Calculated properties

PET-OMat-S (machine-learned potential) run on ZrNi6Si4 in P-6m2 finished: elastic constant C44 = 93.78 GPa, Poisson's ratio (Hill average) = 0.314
HSE06+D3 run on CCl4 in I-42m, No. 121 finished: density = 1.809 g/cm³, mean distance to the nearest neighbour = 1.757 Å, lattice constant a = 5.589 Å, lattice constant c = 9.040 Å, mean distance from the Cl site to its first shell of neighbours = 1.757 Å
r2SCAN run on HfZrAl6 in I4mm finished: interband ε2 (3 eV) = 17, interband ε2 (5 eV) = 13
r2SCAN run on rock-salt HfC in Fm-3m finished: mean linear thermal expansion (100 K) = 2.7 ppm/K, mean linear thermal expansion (200 K) = 4.5 ppm/K, mean linear thermal expansion (300 K) = 5.6 ppm/K, mean linear thermal expansion (400 K) = 6.2 ppm/K, mean linear thermal expansion (500 K) = 6.5 ppm/K, mean linear thermal expansion (700 K) = 6.8 ppm/K; vs expt.: linear thermal expansion coefficient 6.4 10⁻⁶/K (cubic, 298 to 1273 K)
r2SCAN run on antiperovskite La3InN in Pm-3m finished: volume = 27.2 Å³/atom; vs expt.: volume 26.96 Å³/atom (diffraction)
HSE06 with spin–orbit coupling run on GaSb/InAs1−xSbx (x = 0.375) on a (001) GaSb substrate (remark: a layer has next to no gap) finished: electron barrier from the first layer into the second = -0.734 eV, hole barrier from the first layer into the second = 0.167 eV, calculated first layer's gap = 0.589 eV, calculated second layer's gap = 0.022 eV
r2SCAN run on Rb4CuHg3F12 in I4/mmm finished: distance to the next valence band of its spin = 0.49 eV
r2SCAN+rVV10 run on cubic La2Hf2O7(110) with an orthorhombic Zr2Se(100) overlayer finished: shortest distance across = 2.03 Å, interface dipole = 1.30 eV
r2SCAN+rVV10 run on Ca3MgSe4 in P4/mmm, No. 123 finished: volume = 24.5 Å³/atom
AM05 run on L10 AgPd, 1 + 1 superlattice finished: volume = 15.5 Å³/atom
r2SCAN with HSE06 band edges run on wurtzite GaN in P63mc, No. 186, Eu substituting for Ga finished: unpaired electrons (charge 0) = 6, unpaired electrons (charge -1) = 7
HSE06 run on C54 TiSi2 in Fddd, +2% biaxial strain in the (010) plane finished: density of states within about 0.2 eV of the Fermi level = 0.296 states/eV per atom
HSE06 run on Pb2Cd2S3Se in R-3m, No. 166 finished: volume = 23.9 Å³/atom
r2SCAN run on Hf6PdC4 in Cmcm, No. 63 finished: nearest neighbours (Hf–C) = 2.23 Å, nearest neighbours (Hf–Pd) = 2.62 Å
r2SCAN run on Mn3Ge in Pm-3n finished: states at the Fermi level = 0.57 per eV per atom
r2SCAN+rVV10 run on Cd2SeS in P3m1, No. 156, self-localized electron (remark: no self-trapped carrier was found) finished: trapping energy = 0.00 eV